First-principles data

compound; space group; system; method; remark; result
Cs2PSe5; P-1; -; r2SCAN and r2SCAN+rVV10; -; static dielectric constant 7.2
AlCuS4Ti; Imma; -; r2SCAN; -; "lattice vibrational free energy at 50 K 43 meV/atom; lattice vibrational free energy at 100 K 41 meV/atom; lattice vibrational free energy at 200 K 28 meV/atom; lattice vibrational free energy at 298 K 5 meV/atom; lattice vibrational free energy at 600 K -105 meV/atom; lattice vibrational free energy at 1000 K -310 meV/atom"
GaS3Sb; R3c; -; LDA; -; hole conductivity effective mass (directional harmonic mean) 0.450 m0
Ge2MgSr3; Ibam; at 300 K; r2SCAN; -; "third-order force as a percentage of the second-order force for classical thermal displacements 19; percent of heat-carrying phonon scattering due to four-phonon processes 9; Wigner coherence term as a percentage of total κL 11"
Al2NiSi2; Immm; -; r2SCAN; -; "nickel 3d occupation number per atom 8.9; mean energy of the filled nickel 3d states measured from the Fermi level -3.30 eV; aluminum 3p occupation number per atom 2.0; mean energy of the filled aluminum 3p states measured from the Fermi level -4.58 eV; silicon 3p occupation number per atom 3.0; mean energy of the filled silicon 3p states measured from the Fermi level -3.90 eV"
CaLa2SnO6; R-3; -; a hybrid's calculation of manganese's light (HSE06 ΔSCF on r2SCAN+U's structure, scaled to measurement); -; Eem(Mn²⁺) 1.976 eV
FrLiNd2O4; Cmcm; -; r2SCAN shifted to the HSE06 gap; -; "refractive index in the long-wavelength limit 1.95; optical permittivity ε_opt 3.81; refractive index at 589 nm 1.99; Δn(λ → ∞) 0.039; Δn at 589 nm 0.043; Abbe no. 35"
15R-carborundum; R3m; -; r2SCAN; -; "percent change in lattice parameter a per 1% change in volume 0.33; axial strain εc (%) at a volume strain of 1% 0.33"
C2CeSi(1 1 2) slab; I-42d; -; r2SCAN; -; specific surface energy 1.40 J/m2
C8H8AgN3O3; P-1; -; r2SCAN+rVV10; -; VB1–VB2 splitting 0.02 eV
B4VY(1 1 0) slab; Pbam; -; r2SCAN; -; work function 3.65 eV
Cl8HfTh; I-4m2; -; HSE06; doubtful: it includes the strain energy of another functional's geometry; excess enthalpy over a mechanical mixture of I41/amd ThCl4 and I41/amd HfCl4 18.56 meV/atom
GaReSi; P4/nmm; -; r2SCAN+SOC; The undoped crystal's own electrons and holes change the coefficient by 10 μV/K or more up to 10¹⁸ per cm³ at 300 K, up to 10¹⁹ at 600 K and up to 10²⁰ at 900 K, and the second set's often at heavier doping and lower temperature too. Those values hang on the gap, and on giving electrons and holes the same relaxation time. HSE06 gives these bands a gap of 0.63 eV; "σa/τ (undoped, 300 K) 0.022 ×10¹⁸ per Ω m s; σa/τ (undoped, 600 K) 0.81 ×10¹⁸ per Ω m s; σa/τ (undoped, 900 K) 3.4 ×10¹⁸ per Ω m s; undoped electrical conductivity over relaxation time along the c axis at 300 K 0.0085 ×10¹⁸ per Ω m s; undoped electrical conductivity over relaxation time along the c axis at 600 K 0.39 ×10¹⁸ per Ω m s; undoped electrical conductivity over relaxation time along the c axis at 900 K 1.9 ×10¹⁸ per Ω m s"
TiSn7O16; Immm; -; r2SCAN; -; "me*[001] 0.25 m0; electron effective mass along a 0.29 m0; electron effective mass along b 0.31 m0"
O8SrW2Zn; I-4; -; HSE06; -; electron band mass 0.89 m0
V6AuSn; Pm-3; -; r2SCAN; -; calculated band gap 0.00 eV
CdGaSbTe; R3m; -; HSE06; -; "optical permittivity ε_opt 10.8; optical refractive index 3.28; Δn 0.144; reflectivity below the band gap 0.284; high-frequency polarizability α∞ 22.9 Å³ per formula unit"
lanthanum diselenide; P2_1/c; at 600 K; r2SCAN+rVV10; -; "lattice component of thermal conductivity (κl) 1.3 W/(m·K); lattice thermal conductivity κl in the absence of isotopic disorder 1.3 W/(m·K); phonon thermal conductivity for a grain size of 100 nm 1.1 W/(m·K); lattice contribution to the thermal diffusivity 0.85 mm²/s; constant-volume volumetric heat capacity ρc_v 1.58 MJ/(m³ K); heat-capacity-weighted anharmonic linewidth-to-frequency ratio in percent 3.1"
Ga2NiTi2; P4/mbm; -; r2SCAN; -; "real part of the dielectric function at 633 nm 1.7; imaginary permittivity ε″ at 633 nm 29"
Nb3Ta2W3; Immm; -; r2SCAN; -; Fermi-level density of states 0.79 per eV per atom
LuRu2B2; I4/mmm; -; PBEsol; -; lowest zone-center optical phonon frequency (negative if imaginary) 102.9 1/cm
Cd2CuGaS4(1 0 2) slab; I-42m; -; r2SCAN; -; specific surface energy 0.50 J/m2
Ni2SiSr; R-3m; -; HSE06; -; "elastic modulus C13 29.43 GPa; elastic modulus C33 129.6 GPa; elastic modulus C44 17.15 GPa; Voigt-Reuss-Hill Poisson ratio ν_VRH 0.310; polycrystalline longitudinal elastic wave velocity vl 4.999 km/s; shear sound speed (polycrystalline) 2.622 km/s"
Pd2Si2TiZr; R3m; -; SevenNet-0+D3(BJ) (machine-learned potential); -; lowest zone-center optical phonon frequency (negative if imaginary) 51.17 1/cm